Calculated properties

- B₃As₂Sb (space group #119): DFT (PBEsol) elastic constant C33 244.6 GPa, elastic constant C44 126.7 GPa, Hill-averaged Poisson ratio 0.166, HV (empirical estimate) 16.42 GPa, speed of sound (longitudinal, polycrystalline) 6.960 km/s, speed of sound (shear waves, polycrystal) 4.405 km/s
- Ni3Sb2PCl (space group C2), -3% uniaxial strain along [001]: DFT (PBEsol) near-Fermi-level density of states (DOS, window half-width ≈ 0.4 eV) 0.519 states/eV per atom, energy relative to the unstrained structure 3.428 meV/atom, longitudinal stress in uniaxial tension (+) or compression (−) -2.227 GPa
- LiMgPdSi (space group F-43m): r2SCAN with the coupling to phonons r2SCAN Sommerfeld coefficient 3.70 mJ/(mol K²)
- Rb₂SnTe₅ (space group #140): r2SCAN+rVV10 atomic volume 36 Å^3/atom
- PdZn2 (space group Pnma): DFT (r2SCAN) magnetization M 0.0 μ_B/atom
- TiSiO₄ (titanium orthosilicate) (space group #119), +1.2% uniaxial strain along [110]: hybrid DFT (HSE06) computed lowest direct bandgap 3.913 eV
- CsLiMoO₄ (lithium cesium molybdate) (space group #8): G0W0 with spin-orbit coupling computed band gap 7.5 eV [lab value: CsLiMoO4 (F-43m): optical gap = 4.2 eV (single crystal, optical absorption edge)]
- SrMgSn₂O₆ (space group #146): DFT (r2SCAN) computed band gap 3.1 eV
- Rb2As3 (space group Fmmm): hybrid DFT (HSE06) computed direct gap Eg^dir 0.94 eV
- Cr₂F₅ (chromium(II,III) fluoride) (space group #74): DFT (PBE) volumetric mass density 2.84 g/cc, ΔE vs. competing phases 64 meV/atom, cohesive energy Ec 4.46 eV atom⁻¹
- Li₂ZrN₂ (lithium zirconium nitride) (space group #164): PET-OMat-S (machine-learned potential) directionally averaged lattice thermal conductivity κL at 300 K 9.910 W m-1 K-1, κL perpendicular to c at 300 K 11.95 W m-1 K-1, lattice thermal conductivity κL along c at 300 K 5.838 W m-1 K-1, mean phonon thermal conductivity κph at 300 K, excluding phonon-isotope scattering 10.13 W m-1 K-1
- Ti₂AlB (space group #194): DFT (PBEsol) volumetric mass density 3.766 g/cc, average distance from each atom to its closest neighbor 2.354 angstrom, a-axis lattice constant 3.120 angstrom, lattice parameter c 13.97 angstrom, average nearest-neighbor distance at the 6-coordinate B site 2.169 angstrom
- Nb₇Ru (space group #229): DFT (PBE) volumetric mass density 8.94 g/cc, ΔE vs. competing phases -9 meV/atom, cohesive energy Ec 7.07 eV atom⁻¹, D(EF) 1.03 per eV per atom
- PdP₄S₅ (space group #8): r2SCAN+rVV10 (remark: without LO-TO splitting) maximum zone-center phonon frequency (no LO-TO splitting) 497 cm-1
- SrEuP₂O₆ (space group #156): DFT (r2SCAN) computed band gap 1.5 eV
- rhombohedral antimony (space group #166): DFT (r2SCAN) directionally averaged bare plasma frequency 2.429 eV, basal-plane Drude plasma energy ħω_p 2.753 eV, ħω_p,c 1.595 eV, product of resistivity and electron mean free path, averaged over directions 79.07 10⁻¹⁶ Ω m², (ρλ)_ab 63.01 10⁻¹⁶ Ω m², ρ × λ parallel to the c axis 161.3 10⁻¹⁶ Ω m²
- Sc₄ZnGa (space group #97): DFT (r2SCAN) volumetric mass density 4.03 g/cc, ΔE vs. competing phases 75 meV/atom, cohesive energy Ec 3.74 eV atom⁻¹, D(EF) 0.86 per eV per atom
- CsZn₄P₃ (space group #166): r2SCAN+rVV10 formation energy from the elements -0.4 eV atom⁻¹
- GaBPSb (space group #156), at 1.5 GPa: HSE06@PBE computed band gap 1.3 eV
- Cs₂AgVS₄ (space group #70): r2SCAN+rVV10 ω_max(Γ) without LO-TO splitting 478 cm-1, position of the strongest Raman peak 403 cm-1, Raman efficiency of the most intense line above 50 cm⁻¹ 677.6 10⁻⁹ per cm and steradian, Raman efficiency summed over all non-longitudinal modes above 50 cm⁻¹ 2058.0 10⁻⁹ per cm and steradian, integrated intensity of the strongest Raman mode normalized to the total spectral area 33 %
- SeS₂ (selenium disulfide) (space group #5): PBE+D3(BJ) computed band gap 1.3 eV
- LiCuS₄ (space group #14): r2SCAN, for the best-conducting or the mean polarisation lowest plasmon energy ħω_p (highest-conductivity or averaged polarization) 2.04 eV
- ordered Ta₀.₅Nb₀.₅N (space group #156): r2SCAN+SOC near-Fermi-level density of states (DOS, window half-width ≈ 0.2 eV) 0.223 states/eV per atom, mean Fermi velocity ⟨vF⟩ 3.348 10⁵ m/s
- Ti2CTe2 (space group P-3m1): r2SCAN+rVV10 magnetization M 0.0 μ_B/atom